According to PET-MAD-S 1.6 (machine-learned potential), ZnN6 in C2 (uniaxial [100] strain of +1%) has an average volume per atom of 14 Å^3/atom. According to r²SCAN, Mg3AlN in Pm-3m has an average volume per atom of 16 Å^3/atom. At the r²SCAN level, FeRu3CoNi2 in Amm2 (remark: doubtful) shows an average volume per atom of 12 Å^3/atom. According to r²SCAN, Cu5NiMg6 in Immm has an average volume per atom of 15 Å^3/atom. At the r²SCAN+rVV10 level, PaCoTe2 in P1 shows an average volume per atom of 26 Å^3/atom. At the r²SCAN+rVV10 level, ZrIn3Se6 in P2_1/m shows an average volume per atom of 26 Å^3/atom. According to r²SCAN, Zn2Ca3Ba2 in Cmmm has an average volume per atom of 37 Å^3/atom. According to PET-OMat-S (machine-learned potential), Ga6La3SiGe5 in R3 has an average volume per atom of 23 Å^3/atom. At the r²SCAN+D4 level, BF15C2Se in P1 shows an average volume per atom of 14 Å^3/atom. According to r²SCAN, Cu4HfY in P4/mmm has an average volume per atom of 16 Å^3/atom. At the r²SCAN level, Co2SnGe in P21/c shows an average volume per atom of 15 Å^3/atom. According to SOGGA11, Ga4P3As in P-43m has an average volume per atom of 21 Å^3/atom. At the r²SCAN level, Al5O3N3 in Pmm2 shows an average volume per atom of 11 Å^3/atom. According to r²SCAN, Ni3Sc3Y2 in P2_1/c has an average volume per atom of 20 Å^3/atom. At the r²SCAN level, Re3Ba5O15Br in P6_3cm shows an average volume per atom of 17 Å^3/atom. Experiment gives it a volume of 16.90 Å³/atom (diffraction). At the PET-OMAD-S (machine-learned potential) level, SnC in P-4m2 shows an average volume per atom of 18 Å^3/atom.